r²SCAN+rVV10 predicts that V₂Te₃ (#12) has a ΔE_hull of 145 meV/atom, an E_coh of 3.91 eV/atom, a D_calc of 6.24 g/cm³ and a formation enthalpy with spin-orbit coupling of -0.429 eV/atom.
As measured, TiGe2 (Fddd) has a volume of 15.97 Å³/atom (diffraction). r2SCAN gives C54 TiGe₂ (#70) a volume per atom of 15.8 Å³/atom.
r2SCAN predicts that the 99Ru Mössbauer spectrum of RuPt (#129) has a δ(Ru) relative to metallic Ru of -0.07 mm/s, an eQV_zz(Ru) of -0.04 mm/s, an electric field gradient Vzz at Ru of -0.49 ×10²¹ V/m² and an asymmetry parameter of the electric field gradient at Ru of 0.00.
r²SCAN+U+rVV10 predicts that Tl₂Mn₂Cl₇ (#12) has a formation energy per atom of -1.32 eV/atom.
r2SCAN predicts that Mg₃Ni₂AuIn₃ (#189) has an intensity reflection coefficient at 450 nm of 65 %, an intensity reflection coefficient at 550 nm of 57 %, an intensity reflection coefficient at 633 nm of 57 % and an intensity reflection coefficient at 650 nm of 57 %.
r²SCAN+U predicts that PtCrSbO₆ (#102) has a magnetization M of 0.00 Bohr magnetons per atom.
r2SCAN predicts that Gd2Ge2O7 (P1) has an average electron effective mass of 2.90 m_0.
r²SCAN with spin–orbit coupling predicts that Y2CoNi3 (R-3m) has an orbital contribution to the Ni magnetic moment with spins oriented along the a axis of 0.018 Bohr magnetons and an orbital contribution to the Co magnetic moment with spins oriented along the a axis of 0.074 Bohr magnetons.